First-principles data

We ran r2SCAN meta-GGA on Ta3N5 [Cmcm] and found that its explicit (electron-phonon) part of the temperature derivative of the energy gap at room temperature is -0.05 meV/K, its constant-volume zero-point band-gap renormalisation is -148 meV and its phonon-induced band gap shift at room temperature (fixed lattice, including zero-point motion) is -152 meV.
We ran r2SCAN meta-GGA on Sr2ZnSbO6 [I4/m] and found that its average volume of strontium atoms by Bader partitioning is 16.0 Å3, its average volume of zinc atoms by Bader partitioning is 7.9 Å3, its average volume of antimony atoms by Bader partitioning is 8.6 Å3 and its average volume of oxygen atoms by Bader partitioning is 13.1 Å3.
When Ba2Cu3O6 [No. 10] is calculated with r2SCAN meta-GGA, the Pugh ratio (K/G) is 3.43, the speed of longitudinal sound waves is 4.54 km s⁻¹, the S-wave velocity VS is 2.08 km s⁻¹, the average sound velocity is 2.34 km s⁻¹, the θ_Debye is 279 K and the theoretical minimum κL is 0.77 W/(m·K).
We ran r2SCAN+rVV10 on F-43m AlAs(110) on R-3m CdCN2(11-20) and found that its work of separation (WoS) is 1.37 J/m², its minimum interfacial distance is 1.91 Å and its interfacial dipole shift is 1.46 eV.
We ran r2SCAN meta-GGA on Ca2Cu3Si5 [No. 72] and found that its mean atoms-in-molecules (AIM) charge on Ca is 1.38 e, its mean atoms-in-molecules (AIM) charge on Cu is -0.44 e and its mean atoms-in-molecules (AIM) charge on Si is -0.29 e.
When Ni7GaAs2 [No. 139] is calculated with r2SCAN meta-GGA, the mean atomic volume is 12.3 Å3/atom.
When a (001)-oriented surface of L10 MnPt (top layer Mn, then Pt) is calculated with r2SCAN meta-GGA, the work function Φ is 4.36 eV.
We ran HSE06 hybrid DFT on I-42d ZnSnSb2(110)/I-42d CdSnAs2(110) (remark: not checked against measurements) and found that its barrier height for holes going from the film to the substrate is 0.56 eV and its barrier height for electrons going from the substrate to the film is 0.73 eV.
We ran r2SCAN+rVV10 on marshite (CuI) and found that its average electron effective mass is 0.19 m₀. Experimentally, it has an electron mass of 0.3 m_e (quoted handbook value).
When Y4GaSe3 [No. 221] is calculated with r2SCAN meta-GGA, the reflectance dip wavelength is 550 nm and the reflectance at the local minimum of the reflection spectrum is 30 %.
We ran r2SCAN+rVV10 on Ba3SeS2 [No. 164] (at a temperature of 300 K) and found that its percentage ratio of third-order to harmonic forces under classical thermal sampling is 20, its percentage contribution of four-phonon processes to the scattering of heat-carrying phonons is 8 and its coherence contribution to lattice thermal conductivity in percent is 2.
When Y4Rh7Ge6 [No. 229] is calculated with r2SCAN meta-GGA, the ε2^inter(3 eV) is 17 and the ε2^inter(5 eV) is 9.1.
When Hf3VZn8 [No. 160] is calculated with r2SCAN meta-GGA, the C11 is 222 GPa, the C12 is 74.6 GPa, the C13 is 71.0 GPa, the C33 is 226 GPa, the C44 is 75.7 GPa and the C14 is -2.2 GPa.
When Ir5Sn2 [No. 123] is calculated with r2SCAN meta-GGA, the lowest zone-center optical phonon frequency (negative if imaginary) is 50.25 cm^-1.
When FePt3B2 [No. 42] is calculated with DFT (PBEsol), the lowest zone-center optical phonon frequency (negative if imaginary) is -117.5 cm^-1.
When Ag3Ni2O6 [No. 193] is calculated with r2SCAN meta-GGA, the B0 is 129 GPa.
We ran r2SCAN meta-GGA on HoRu4B4 [No. 142] and found that its holmium 5d occupation number per atom is 2.0, its normalized first moment of the occupied Ho 5d projected density of states about EF is -2.98 eV, its ruthenium 4d occupation number per atom is 7.2, its normalized first moment of the occupied Ru 4d projected density of states about EF is -2.84 eV, its boron 2p occupation number per atom is 2.4 and its normalized first moment of the occupied B 2p projected density of states about EF is -4.27 eV.
We ran r2SCAN meta-GGA on BaMgAg2In2 [No. 164] and found that its barium 5p occupation number per atom is 6.0, its normalized first moment of the occupied Ba 5p projected density of states about EF is -14.09 eV, its silver 4d occupation number per atom is 9.8, its normalized first moment of the occupied Ag 4d projected density of states about EF is -5.18 eV, its indium 5s occupation number per atom is 1.6 and its normalized first moment of the occupied In 5s projected density of states about EF is -5.50 eV.
We ran r2SCAN meta-GGA on La6PdGe2 [No. 189] and found that its d ln M/d ln V is 6.18 and its bulk modulus of elasticity is 46.2 GPa.
When SrCuP2 [No. 42] is calculated with r2SCAN meta-GGA, the abs(CQ) for Cu is 8.94 MHz and the highest ν_NQR(Cu) is 4.56 MHz.
We ran r2SCAN+rVV10 on KOsCl2F6 [No. 59] and found that its energy above the convex hull is 81 meV per atom, its crystal binding energy relative to isolated atoms is 3.65 eV/atom, its mass density is 3.22 g/cm3 and its DFT+SOC formation energy is -1.903 eV/atom.
When BaSrGa2H10 [No. 44] is calculated with HSE06+BSE, the index of refraction n at a wavelength of 589 nm accounting for electron-hole attraction is 2.248.
When a (110)-oriented surface of rock-salt YSe (top layer half a layer of YSe, then YSe) is calculated with r2SCAN meta-GGA, the work function Φ is 2.46 eV.
When valence-band holes in wolframite-type InNbO4 is calculated with HSE06 with spin–orbit coupling, the Seebeck coefficient α for a doping density of 1e+18/cm³ at 900 K is 861 uV/K, the Seebeck coefficient α for a doping density of 1e+19/cm³ at 900 K is 663 uV/K, the Seebeck coefficient α for a doping density of 1e+20/cm³ at 900 K is 465 uV/K and the Seebeck coefficient α for a doping density of 1e+21/cm³ at 900 K is 270 uV/K.
We ran r2SCAN+rVV10 on I4/mcm Ta2Si(211) on top of F-43m ZnTe(100) and found that its minimum interfacial distance is 2.53 Å and its interfacial dipole shift is -1.39 eV.
We ran r2SCAN+rVV10 on Mg(SH)I [No. 186] and found that its average volume of magnesium atoms by Bader partitioning is 6.2 Å3, its average volume of hydrogen atoms by Bader partitioning is 6.4 Å3, its average volume of sulfur atoms by Bader partitioning is 32.4 Å3 and its average volume of iodine atoms by Bader partitioning is 45.5 Å3.
We ran r2SCAN+rVV10 on Na2InGa3I6 [No. 12] and found that its calculated min. direct gap (incl. SOC) is 1.71 eV.
When Ca2GeO4 [No. 55] is calculated with DD-r2SCANH with spin-orbit coupling, the calculated bandgap is 5.92 eV.
When a (10-11)-oriented surface of Ba5Bi3 [No. 193] (top layer Bi, then half a layer of Ba and Ba) is calculated with r2SCAN+rVV10, the work function Φ is 2.67 eV.
We ran r2SCAN meta-GGA on Sc4RhCu3 [No. 47] and found that its Fermi-level density of states is 0.69 per eV per atom.
When Rb2IClF6 [No. 1] is calculated with r2SCAN shifted to the HSE06 gap with spin–orbit coupling, the real part of the refractive index at 589 nm with the electric field 25° off the a axis is 1.60, the index of refraction at 589 nm for light polarized 27° from the c-axis is 1.64 and the 589 nm refractive index along an indicatrix axis inclined at 45° to b is 1.70.
When Y4RuAu [No. 15] is calculated with r2SCAN meta-GGA, the yttrium 4d occupation number per atom is 2.0, the normalized first moment of the occupied Y 4d projected density of states about EF is -1.69 eV, the ruthenium 4d occupation number per atom is 7.5, the normalized first moment of the occupied Ru 4d projected density of states about EF is -2.26 eV, the gold 5d occupation number per atom is 9.5 and the normalized first moment of the occupied Au 5d projected density of states about EF is -5.05 eV.